First-principles data

According to r2SCAN meta-GGA, intermetallic YCdSn in I4/mmm has a mass density of 6.98 g/cc, a cohesive energy of 3.42 eV atom⁻¹ and a total DOS at the Fermi energy of 0.274 per eV per atom.

At the DFT (PBEsol) level, Rh2Al3P in P-4m2 shows a mass density of 5.57 g/cc and a total DOS at the Fermi energy of 0.48 per eV per atom.

Experimentally, HfO2 (Fm-3m) has a density of 10.3 g/cm³ (fluorite, high-temperature phase) and a = 5.115 Å (diffraction). At the DFT (PBE) level, cubic HfO2 shows a mass density of 10.71 g/cc, a mean NN distance of 2.196 Å, an a of 5.072 Å and a min. NN distance for Hf of 2.196 Å.

According to r2SCAN meta-GGA, Ho6Lu2N7 in Fm-3m has a mass density of 10.56 g/cc, an energy relative to the most stable decomposition products of 23 meV per atom and a total DOS at the Fermi energy of 0.15 per eV per atom.

According to r²SCAN+rVV10, La2YMnO6 in P21/c has a mass density of 6.22 g/cc and a cohesive energy of 6.75 eV atom⁻¹.

At the r²SCAN+rVV10 level, Tl2CdTiTe4 in I-42m shows a mass density of 7.01 g/cc and a cohesive energy of 3.16 eV atom⁻¹.

According to r²SCAN+rVV10, the sodium tin antimonide Na4SnSb3 in Fmm2 has a mass density of 4.59 g/cc, a cohesive energy of 2.43 eV atom⁻¹ and a total DOS at the Fermi energy of 0.224 per eV per atom.

At the r²SCAN+rVV10 level, TlP4Cl in P21/m shows a mass density of 4.03 g/cc and a cohesive energy of 3.33 eV atom⁻¹.